Simulation summary

Calculations on ThGeTe4 (P4mm) with r²SCAN+D4 yield a net moment of 0.00 μB/atom.

With HSE06+D3, we obtain for LiCuSe (P63/mmc) a volume of 15.1 Å³/atom.

With r²SCAN+rVV10, we obtain for Na4ZrTe4 (Pnma) a volume of 32.6 Å³/atom.

Calculations on Cu3In2ScO6 (P-3m1) with MACE-MPA-0 (machine-learned potential) yield a shear modulus (Hill average) of 34.41 GPa, a Young's modulus (Hill average) of 94.02 GPa, an elastic constant C11 of 164.7 GPa, an elastic constant C12 of 69.33 GPa, an elastic constant C13 of 83.84 GPa and an elastic constant C33 of 292.5 GPa.

Calculations on LaRh2Be2 (I4/mmm) with r2SCAN meta-GGA yield a density of 7.60 g/cm³, a cohesive energy of 5.02 eV/atom and a states at Fermi level of 0.36 per eV per atom.

With r2SCAN meta-GGA, we obtain for hcp Hf (P63/mmc) a density of states within about 0.2 eV of the Fermi level of 0.670 states/eV per atom, a mean Fermi velocity of 4.256 10⁵ m/s, a Drude plasma energy (mean over directions) of 4.284 eV, a Drude plasma energy (in the basal plane) of 4.215 eV, a Drude plasma energy (along c) of 4.420 eV and a resistivity times mean free path, ρλ (mean over directions) of 14.05 10⁻¹⁶ Ω m².

Calculations on FrAlSi2O6 (C2221) with r2SCAN meta-GGA yield a net moment of 0.00 μB/atom.

Calculations on NbGaSb (P4/nmm) with r2SCAN meta-GGA yield a volume of 19.3 Å³/atom.

Calculations on PtSe2Br6 (P-1) with r²SCAN+rVV10 yield an energy of formation of -0.26 eV/atom.

Experiment gives ZnGeP2 (I-42d) a formation enthalpy of -96.7 kJ/mol, or -0.251 eV/atom. With HSE06 hybrid DFT, we obtain for chalcopyrite ZnGeP2 an energy of formation of -0.28 eV/atom.

With r²SCAN+rVV10, we obtain for CuCd2I5 (Cmcm) an energy of formation of -0.54 eV/atom.

When GaAs (F-43m) is measured, the volume is 22.59 Å³/atom (diffraction). Calculations on zinc-blende GaAs (F-43m) with DFT (PBEsol) yield a volume of 22.7 Å³/atom.

Calculations on KIrTaO6 (Imm2) with r²SCAN+rVV10 yield a largest atomic moment of 0.98 μB, a magnetisation of 0.00 T and a lead of parallel spins over the best other order of -32 meV per magnetic atom.

With r²SCAN+rVV10, we obtain for SbNS2Cl6 (Immm) a density of 2.72 g/cm³, an energy above competing phases of 72 meV/atom and a cohesive energy of 2.70 eV/atom.

With rev-vdW-DF2, we obtain for Ag2PdBr6 (R-3) a density of 5.73 g/cm³ and an energy above competing phases of -18 meV/atom.

Calculations on an isolated sheet of InGaS2 (R3m) (2-layer slab) with PET-OMAD-S+D3(BJ) (machine-learned potential) yield a cleavage energy of 0.48 J/m2.